DFT results

BeTe (P3̄m1) by r2SCAN+D3(BJ) -> computed Eg (direct) 3.022 eV; vs experimental value: BeTe (zinc blende, F-43m): smallest direct gap 4.1 eV (300 K, optical reflection)
Li₃NbTe₄ (P4̄3m) by hybrid DFT (HSE06) -> computed Eg (direct) 2.471 eV
3R-CuInO₂, +0.5% uniaxial strain along [0001] by hybrid DFT (HSE06) -> computed Eg (direct) 2.588 eV
orthorhombic Sb2Se3 (Pnma) by rev-vdW-DF2 -> computed Eg (direct) 0.758 eV; vs experimental value: smallest direct gap 1.22 eV
half-Heusler LiZnAs (F4̄3m) by DFT (PBEsol) -> computed Eg (direct) 0.668 eV; vs experimental value: band gap 1.51 eV (300 K, optical absorption edge)
La2Pd2O5 (P42/m) by HLE17 -> computed Eg (direct) 1.342 eV
Sb₄O₂S₂TeSe (Cm) by DD-r2SCANH -> computed Eg (direct) 1.335 eV
Ag₃AsO₃ (R3c) by DFT (r2SCAN) -> computed Eg (direct) 2.363 eV
Pb₂CdI₆ (P3̄1m), -2.25% biaxial strain in the (0001) plane by DD-RSH-CAM -> computed Eg (direct) 3.853 eV
YNbSe₄ (I4₁/a), at 2 GPa by hybrid DFT (HSE06) -> computed Eg (direct) 1.105 eV
MgCdZn4Te6 (P3m1) by hybrid DFT (HSE06) -> computed Eg (direct) 1.925 eV
InGeTe₃ (R3̄), -1.5% biaxial strain in the (0001) plane by PBEsol0 -> computed Eg (direct) 1.823 eV